Computed values

| compound | symmetry | case | experiment | method | mean atomic volume [Å³ per atom] |
|---|---|---|---|---|---|
| hexagonal MoSnSe$_{4}$ | P$\bar{6}$m2, #187 | +0.75% isotropic strain within the (0001) plane | - | rev-vdW-DF2 | 23.2 |
| trigonal caesium tellurite (Cs$_{2}$TeO$_{3}$) | P$\bar{3}$, #147 | - | - | r2SCAN+rVV10 | 25.6 |
| PrYO2Te | P4/nmm | - | - | r2SCAN | 20.6 |
| epsilon-titanium dihydride | - | at 2.5 GPa | TiH2 (I4/mmm) at ambient pressure: volume = 7.25 Å³/atom (diffraction) | PBE | 7.1 |
| Hf3ZrO8 | P21 | - | - | SevenNet-l3i5 (machine-learned potential) | 11.8 |
| rhombohedral TiSiC$_{2}$ | R3m, #160 | +1.5% isotropic strain within the (0001) plane | - | MACE-MPA-0 (machine-learned potential) | 12.0 |
| tetragonal ScYN$_{2}$ | P4/mmm, #123 | - | - | PBEsol | 12.8 |
| orthorhombic NaN | Immm, #71 | - | - | r2SCAN | 14.5 |
| orthorhombic Ir$_{2}$YLaP$_{2}$ | Imm2, #44 | - | - | r2SCAN | 19.7 |
| cubic CdLi$_{2}$Sb | F$\bar{4}$3m, #216 | - | - | r2SCAN | 21.4 |
| monoclinic Rb$_{3}$P$_{4}$F$_{3}$ | P2/m, #10 | - | - | r2SCAN+rVV10 | 19.5 |
| monoclinic LuLi$_{3}$O$_{3}$ | P2$_{1}$/c, #14 | - | - | HSEsol | 9.8 |
| rhombohedral NbTiCN | R3m, #160 | - | - | PBEsol | 10.2 |
| monoclinic Gd$_{2}$O$_{3}$HCl | Pm, #6 | - | - | r2SCAN | 14.2 |
| hexagonal Ti$_{5}$CSb$_{3}$ | P6$_{3}$/mcm, #193 | - | - | r2SCAN | 16.8 |
| KGaH4 | Pnma | - | volume = 15.26 Å³/atom (diffraction) | r2SCAN | 14.8 |
| rhombohedral H$_{3}$OCl$_{3}$ | R3m, #160 | - | - | r2SCAN+D4 | 22.1 |
| tetragonal Ta$_{2}$SrCs$_{2}$O$_{7}$ | I4/mmm, #139 | - | - | r2SCAN+rVV10 | 15.9 |
| orthorhombic AlKSiTe$_{4}$ | I222, #23 | - | - | r2SCAN+rVV10 | 35.2 |
| YPt2 | Fd-3m | - | volume = 18.12 Å³/atom (diffraction) | r2SCAN+rVV10 | 18.4 |
| cubic thallous fluoride (TlF) | P2$_{1}$3, #198 | - | TlF (Pma2): volume = 21.63 Å³/atom (diffraction) | r2SCAN+rVV10 | 20.4 |
| Ca4VO5 | R-3m | - | - | r2SCAN+U+rVV10 | 12.7 |
| tetragonal LiKTe | P4/nmm, #129 | - | volume = 30.12 Å³/atom (diffraction) | r2SCAN | 30.1 |
| orthorhombic SrGeCl$_{4}$ | Pmn2$_{1}$, #31 | - | - | r2SCAN+rVV10 | 24.5 |